Calculated properties

cubic ScF3 in Pm-3m, #221 was studied in revPBE+D3, where its lattice constant a equals 4.068 Å. Measurements on ScF3 (Pm-3m) find a = 4.014 Å (295 K, powder X-ray diffraction).
Within HSE, triclinic Lu3CuO6 in P-1, #2 ([100] axis strained uniaxially by +1%) is found to have a lattice constant a of 3.507 Å, a lattice constant b of 5.311 Å, a lattice constant c of 6.777 Å, a density of 9.217 g/cm³, a mean distance to the nearest neighbour of 2.006 Å and a shortest distance from O to its first shell of neighbours of 1.823 Å.
orthorhombic Fe4PtNi in Cmmm, #65 (under biaxial strain of -0.8% in the (001) plane) was studied in GGA-PBEsol, where its lattice constant a equals 3.523 Å, its lattice constant b equals 11.14 Å, its lattice constant c equals 3.613 Å, its density equals 11.17 g/cm³, its mean distance to the nearest neighbour equals 2.523 Å and its shortest distance from Ni to its first shell of neighbours equals 2.523 Å.
Within r²SCAN, orthorhombic BiNbO4 in Cmc21, #36 (under biaxial strain of +1% in the (001) plane) is found to have a lattice constant a of 3.954 Å, a lattice constant b of 15.25 Å, a lattice constant c of 5.603 Å, a density of 7.191 g/cm³, a mean distance to the nearest neighbour of 2.018 Å and a shortest distance from Bi to its first shell of neighbours of 2.256 Å. In the lab, unstrained BiNbO4 (phase not stated) shows a density of 7.297 g/cm³ (from XRD lattice parameters).
Within r²SCAN, a gallium-for-silicon substitution (site 2 of 4) in triclinic Ba2Mg3Si4 in P-1, #2 (1 in every 16 substituted) is found to have a lattice constant a of 4.622 Å, a lattice constant b of 6.492 Å, a lattice constant c of 15.73 Å, a mean distance from the doped site to its 5 nearest neighbours of 2.733 Å and a change in volume per atom of 0.577 %.
Within GGA-PBEsol, monoclinic Li2Pb2Se3 in C2/m, #12 (remark: doubtful) is found to have a lattice constant a of 13.16 Å.
Within r2SCAN+rVV10, alpha-GeSe in Pnma (-0.5% biaxial strain in the (001) plane) is found to have a lattice constant a of 10.91 Å, a lattice constant b of 3.781 Å, a lattice constant c of 4.568 Å, a density of 5.342 g/cm³, a mean distance to the nearest neighbour of 2.556 Å and a shortest distance from Se to its first shell of neighbours of 2.556 Å. As measured, GeSe (Pnma) has a = 10.818, b = 3.833, c = 4.388 Å (powder XRD, on the paper's own axes). As measured, unstrained GeSe (orthorhombic, Pnma) has a density of 5.52 g/cm³.
Within vdW-DF2, hexagonal GdAgGe in P-62m, #189 is found to have a lattice constant a of 7.542 Å and a lattice constant c of 4.333 Å. In the lab, GdAgGe (P-62m) shows a = 7.165, c = 4.234 Å (diffraction).
Within r²SCAN, epsilon1-Cu3Ge in Pmmn (+1.5% biaxial strain in the (001) plane) is found to have a lattice constant a of 4.241 Å, a lattice constant b of 5.320 Å, a lattice constant c of 4.446 Å, a density of 8.715 g/cm³, a mean distance to the nearest neighbour of 2.557 Å and a shortest distance from Ge to its first shell of neighbours of 2.547 Å. In experiments on Cu3Ge (Pmmn), a = 4.2 Å (on the paper's own axes).
Within GGA-PBEsol, Se substituting for Cl in UNCl in P4/nmm (12.5% Se) is found to have a lattice constant a of 3.812 Å, a lattice constant c of 6.925 Å, a mean distance from the doped site to its 13 nearest neighbours of 3.174 Å and a change in volume per atom of -0.769 %.
Within r²SCAN, tetragonal LaRh2PtB in P4/mmm, #123 is found to have a lattice constant a of 4.319 Å, a lattice constant c of 4.254 Å, a density of 11.52 g/cm³, a mean distance to the nearest neighbour of 2.321 Å and a mean distance from Pt to its 2 nearest neighbours of 2.127 Å.
Within PBE0, K2SiO3 in P21/c (remark: it relaxed far from the starting structure) is found to have a lattice constant a of 6.267 Å, a lattice constant b of 13.196 Å, a lattice constant c of 15.787 Å and a cell angle β of 108.09 degrees.
Within r²SCAN, orthorhombic Ti3Sb in Cmcm, #63 is found to have a lattice constant a of 5.646 Å, a lattice constant b of 10.52 Å, a lattice constant c of 4.749 Å, a density of 6.248 g/cm³, a mean distance to the nearest neighbour of 2.765 Å and a mean distance from Sb to its 12 nearest neighbours of 2.935 Å.
monoclinic Sr2Bi2O2S3 in C2/m, #12 was studied in r²SCAN, where its lattice constant a equals 13.14 Å, its lattice constant b equals 3.981 Å, its lattice constant c equals 9.512 Å, its density equals 5.819 g/cm³, its mean distance to the nearest neighbour equals 2.403 Å and its β of the conventional cell equals 124.2 °.
Within r2SCAN+D3(BJ), orthorhombic AuF2 in Cmce, #64 is found to have a lattice constant a of 5.954 Å, a lattice constant b of 5.890 Å and a lattice constant c of 5.199 Å.
Pb2STe in R3m (+0.5% biaxial strain in the (0001) plane) was studied in r²SCAN, where its lattice constant a equals 4.445 Å, its lattice constant c equals 86.03 Å, its density equals 7.772 g/cm³, its mean distance to the nearest neighbour equals 3.093 Å, its shortest distance from Te to its first shell of neighbours equals 3.233 Å and its longest distance from Te to its first shell of neighbours equals 3.241 Å.
monoclinic Ni3Al5 in C2/m, #12 was studied in r²SCAN, where its lattice constant a equals 10.53 Å, its lattice constant b equals 2.808 Å, its lattice constant c equals 8.736 Å, its density equals 4.997 g/cm³, its mean distance to the nearest neighbour equals 2.461 Å and its β of the conventional cell equals 126.8 °.
Within BLYP, orthorhombic Cr3C2 in Pnma, #62 is found to have a lattice constant a of 5.563 Å, a lattice constant b of 2.826 Å and a lattice constant c of 11.577 Å. Measurements on it find a = 5.533, b = 2.829, c = 11.472 Å (diffraction, on the paper's own axes).
A tungsten-for-niobium substitution in hexagonal TiNbCo6 in P-6m2, #187 (1 in every 6 substituted) was studied in r²SCAN, where its lattice constant a equals 5.074 Å, its lattice constant c equals 4.085 Å, its mean distance from the doped site to its 12 nearest neighbours equals 2.525 Å and its change in volume per atom equals -0.390 %.
rhombohedral CaNi4O8 in R-3m, #166 ([0001] axis strained uniaxially by -1%) was studied in r²SCAN, where its lattice constant a equals 5.664 Å, its lattice constant c equals 16.52 Å, its density equals 4.371 g/cm³, its mean distance to the nearest neighbour equals 1.918 Å, its shortest distance from Ca to its first shell of neighbours equals 2.348 Å and its longest distance from Ca to its first shell of neighbours equals 2.348 Å.
Within r²SCAN, monoclinic RhZn2Ga in P21/m, #11 is found to have a lattice constant a of 5.203 Å, a lattice constant b of 4.130 Å, a lattice constant c of 5.306 Å, a density of 8.972 g/cm³, a mean distance to the nearest neighbour of 2.497 Å and a β of the conventional cell of 99.92 °.
triclinic ordered LiCNSe0.5S0.5 in P1, #1 was studied in HSE, where its lattice constant a equals 4.329 Å, its lattice constant b equals 6.022 Å, its lattice constant c equals 7.411 Å, its density equals 1.653 g/cm³ and its mean distance to the nearest neighbour equals 1.494 Å.
Within r²SCAN, a phosphorus-for-sulfur substitution (site 3 of 3) in monoclinic CdHg2S3 in Cc, #9 (1 in every 18 substituted) is found to have a lattice constant a of 7.212 Å, a lattice constant b of 12.54 Å, a lattice constant c of 7.243 Å, a mean distance from the doped site to its 4 nearest neighbours of 2.456 Å and a change in volume per atom of -0.209 %.
LaIr3 in R-3m was studied in GGA-PBEsol, where its lattice constant a equals 5.345 Å and its lattice constant c equals 26.376 Å. Measurements on LaIr3 (R-3m) find a = 5.32, c = 26.34 Å (rhombohedral PuNi3 type, hexagonal setting, diffraction).
trigonal YScAu2Ga2 in P-3m1, #164 was studied in r²SCAN, where its lattice constant a equals 4.431 Å, its lattice constant c equals 6.901 Å, its density equals 9.443 g/cm³, its mean distance to the nearest neighbour equals 2.732 Å and its shortest distance between two atoms equals 2.558 Å.
cubic ordered Mg0.75Hg0.25Te in P-43m, #215 (under an applied pressure of 4 GPa) was studied in HSE, where its lattice constant a equals 6.301 Å, its density equals 5.205 g/cm³, its mean distance to the nearest neighbour equals 2.721 Å, its shortest distance from Mg to its first shell of neighbours equals 2.713 Å, its longest distance from Mg to its first shell of neighbours equals 2.713 Å and its change in volume equals -8.401 %.
Within AM05, hexagonal Th7Rh3 in P63mc, #186 is found to have a lattice constant a of 9.881 Å and a lattice constant c of 6.197 Å. In the lab, it shows a = 10.031, c = 6.287 Å (D102).
Within r²SCAN, rock-salt GeS in Fm-3m is found to have a lattice constant a of 5.387 Å, a density of 4.447 g/cm³ and a mean distance to the nearest neighbour of 2.694 Å. Experimentally, GeS (amorphous) has a density of 3.31 g/cm³.
C4H5F3O3 in P-1 (at 6 GPa) was studied in HSE06+D3, where its lattice constant a equals 5.648 Å, its lattice constant b equals 5.558 Å, its lattice constant c equals 8.715 Å, its density equals 2.238 g/cm³, its mean distance to the nearest neighbour equals 1.168 Å and its shortest distance from C to its first shell of neighbours equals 1.079 Å. Experiment gives C4H5F3O3 (P-1) a = 5.863, b = 5.987, c = 9.609 Å (single crystal, 100 K, single-crystal X-ray diffraction, on the paper's own axes).
monoclinic SbCl5 in P21/c, #14 was studied in r2SCAN+D3(BJ), where its lattice constant a equals 9.543 Å, its lattice constant b equals 11.86 Å, its lattice constant c equals 12.25 Å, its density equals 3.020 g/cm³, its mean distance to the nearest neighbour equals 2.369 Å and its β of the conventional cell equals 108.5 °.
Within r²SCAN, CdTiTeO6 in P-31c is found to have a lattice constant a of 5.168 Å, a lattice constant c of 9.620 Å, a density of 5.730 g/cm³ and a mean distance to the nearest neighbour of 1.976 Å.
rhombohedral Tl6WO12 in R-3, #148 was studied in r²SCAN, where its lattice constant a equals 9.783 Å, its lattice constant c equals 9.416 Å, its density equals 10.23 g/cm³, its mean distance to the nearest neighbour equals 2.056 Å, its shortest distance from O to its first shell of neighbours equals 1.933 Å and its longest distance from O to its first shell of neighbours equals 2.414 Å.